First-principles data

We ran r2SCAN meta-GGA on orthorhombic YMnAl2 (space group Cmcm) and found that its reflectance (450 nm) is 51 %, its reflectance (550 nm) is 54 %, its reflectance (633 nm) is 57 % and its reflectance (650 nm) is 57 %.

When monoclinic SrAsS3 (space group P2_1/c) is calculated with HSE06 hybrid DFT, the calculated least direct gap is 3.34 eV and the calculated band gap with spin-orbit coupling is 3.19 eV.

When C8H4Cr2O8P2 (space group Cmce) is calculated with rVV10, the formation energy is -0.68 eV/atom.

We ran DFT (PBEsol) on Hf2Ni3CuGa2 (space group P3m1) (-0.75% uniaxial strain along [0001]) and found that its volume is 14.0 Å³/atom.

When orthorhombic POBr3 (space group Aem2) is calculated with r²SCAN+D3(BJ), the volume is 29.7 Å³/atom. In experiments on POBr3 (Pnma), the volume is 29.13 Å³/atom (diffraction).

When BaBiO2Cl (space group Cmcm) is calculated with r2SCAN meta-GGA, the electron Frohlich coupling is 3.47, the electron polaron binding is 138 meV, the electron polaron mass is 2.2 m_e, the hole Frohlich coupling is 7.30 and the mean longitudinal polar phonon is 39 meV.

We ran r²SCAN+D3(BJ) on a Cu dopant on an Ag site (site 1 of 3) in rhombohedral Pt3Ag5 (space group R-3m) (sublattice concentration 1/20) and found that its substitution energy is 0.06 eV.

When triclinic CsZnInBr5Cl (space group P1) is calculated with DFT (PBEsol), the shear modulus (Hill average) is 6.06 GPa, the Young's modulus (Hill average) is 16.09 GPa, the highest zone-centre vibration of the computed cell is 237.5 cm⁻¹, the energy of mixing from CsZnInCl6 and CsZnInBr6 in the P312 structure is -0.087 meV/atom, the Poisson's ratio (Hill average) is 0.329 and the longitudinal speed of sound in a polycrystal is 2.465 km/s.

When Ga3BP3Sb (space group Amm2) is calculated with r2SCAN meta-GGA, the lowest optical phonon at the zone centre (negative if imaginary) is 80.92 cm⁻¹.

When Sr(OH)Cl (space group P63mc) is calculated with r2SCAN meta-GGA, the shear modulus is 18 GPa and the Young's modulus is 46 GPa.

When rhombohedral RbHf3N4 (space group R-3m) is calculated with r2SCAN meta-GGA, the calculated band gap is 0.00 eV.

When orthorhombic RuBr3 (space group Pmmn) is calculated with HSE06+SOC, the undoped Seebeck coefficient (600 K) is -589 μV/K and the undoped Seebeck coefficient (900 K) is -407 μV/K.

When orthorhombic SrAuO2 (space group Pmma) is calculated with r2SCAN meta-GGA, the width of hyperbolic range is 2.50 eV and the mean interband ε2 from 800 to 2500 nm is 0.08.

When the (100) surface of Mn3InC (space group Pm-3m) is calculated with r2SCAN meta-GGA (remark: on the Mn2C side of (100), C next to Mn, H to C and Mn), the barrier to splitting adsorbed CH4 in r2SCAN is 1.26 eV, the barrier to splitting gaseous CH4 in r2SCAN is 1.201 eV and the transition-state energy for splitting CH4 in r2SCAN is 1.20 eV.

When triclinic C16H8Cl3Cu2N4S4Se4 (space group P-1) is calculated with r²SCAN+rVV10, the reflectance (450 nm) is 13 %, the reflectance (550 nm) is 20 %, the reflectance (633 nm) is 18 % and the reflectance (650 nm) is 17 %.

When tetragonal Cs2LiAgF4 (space group I-4) is calculated with r²SCAN+SOC, the r2SCAN gap with the coupling is 3.28 eV.

When CsGeO6I (space group P312) is calculated with SevenNet-0 (machine-learned potential) (remark: without LO-TO splitting), the highest zone-center phonon frequency is 637 cm-1.

We ran r2SCAN meta-GGA on geikielite (MgTiO3) (space group R-3) (remark: without LO-TO splitting) and found that its highest zone-center phonon frequency is 717 cm-1. As measured, it has a highest zone-centre phonon of 714 cm⁻¹ (powder, 293 K, Raman spectroscopy).

When monoclinic AgAlCl5 (space group C2/c) is calculated with r²SCAN+rVV10, the vibrational free energy (50 K) is 33 meV/atom, the vibrational free energy (100 K) is 28 meV/atom, the vibrational free energy (200 K) is 5 meV/atom, the vibrational free energy (298 K) is -28 meV/atom, the vibrational free energy (600 K) is -170 meV/atom and the vibrational free energy (1000 K) is -418 meV/atom.

When orthorhombic Li3TcH6 (space group Pnnm) is calculated with r2SCAN meta-GGA, the absorption of a small sphere in water (400 to 700 nm) is 16 μm²/μm³ and the absorption of a small sphere in water (700 to 1350 nm) is 5.8 μm²/μm³.

We ran MACE-MPA-0 (machine-learned potential) on rhombohedral HfNbCSi (space group R3m) and found that its elastic constant C44 is 68.12 GPa, its Poisson's ratio (Hill average) is 0.319, its longitudinal speed of sound in a polycrystal is 5.354 km/s, its transverse speed of sound in a polycrystal is 2.761 km/s and its elastic Debye temperature is 373.4 K.

We ran PET-MAD-S 1.6 (machine-learned potential) on cubic Cs2RbPF6 (space group Fm-3m) and found that its shear modulus (Hill average) is 14.51 GPa, its Young's modulus (Hill average) is 38.20 GPa, its elastic constant C11 is 67.68 GPa, its elastic constant C12 is 18.26 GPa, its elastic constant C44 is 10.00 GPa and its Poisson's ratio (Hill average) is 0.317.

When rhombohedral Mg3ZnSTe3 (space group R3m) is calculated with r2SCAN meta-GGA, the onset of strong absorption (10 per μm) is 3.401 eV, the reflectance at 589 nm is 20.14 %, the refractive index at 589 nm is 2.627, the extinction coefficient at 589 nm is 0.053, the refractive index at 193 nm is 2.098 and the extinction coefficient at 193 nm is 1.977.

When orthorhombic RuPt2NiAl4 (space group Cmmm) (+2% equibiaxial strain in (010)) is calculated with r2SCAN meta-GGA, the volume is 13.5 Å³/atom.

When BaFe4As12 skutterudite is calculated with r2SCAN meta-GGA, the nearest neighbours (Fe–As) is 2.40 Å and the nearest neighbours (Ba–As) is 3.20 Å.

When a neutral K-site vacancy (10-fold site) in tetragonal K3OBr (space group P4/mbm) (cell size N_atoms = 30) is calculated with DFT (PBEsol), the calculated widest gap near the Fermi level is 1.253 eV and the calculated gap between filled and empty levels is 0.000 eV.

We ran r²SCAN+rVV10 on I-42m Cu2CdSnTe4(101) on I-42m Zr3GeO8(101) and found that its work of separation is 0.786 J/m², its shortest distance across is 2.18 Å and its interface dipole is 1.42 eV.

We ran r2SCAN meta-GGA on tetragonal Nb6FeRu (space group I4/mmm) and found that its net magnetic moment is 0.00 μB/atom.

When a H interstitial defect in orthorhombic Sc(TeO3)F (space group Pnna) (at the allowed chemical potentials that minimize its formation energy) is calculated with r²SCAN with HSE06 band edges, the formation energy with Fermi level in mid gap is 0.83 eV.

When Li2MnIrO6 (space group C2) is calculated with r²SCAN+U, the field gradient Vzz (Mn) is 0.78 ×10²¹ V/m², the field gradient's asymmetry (Mn) is 0.08, the quadrupole coupling size (Mn) is 6.22 MHz and the highest NQR line (Mn) is 1.86 MHz.

We ran r²SCAN+rVV10 on monoclinic Tl3TmY2Te6 (space group C2/m) and found that its hole mass (normal to the ab plane) is 0.16 m_e, its hole mass (along a) is 0.27 m_e and its hole mass (along b) is 0.27 m_e.

When tetragonal Ag5Zn2Sn (space group I4/mmm) is calculated with r2SCAN meta-GGA, the electrons per atom (filled shells, Ag 4d) is 9.8, the band centre from the Fermi level (filled shells, Ag 4d) is -5.29 eV, the electrons per atom (filled shells, Zn 3d) is 10, the band centre from the Fermi level (filled shells, Zn 3d) is -7.75 eV, the electrons per atom (filled shells, Sn 5s) is 1.6 and the band centre from the Fermi level (filled shells, Sn 5s) is -7.97 eV.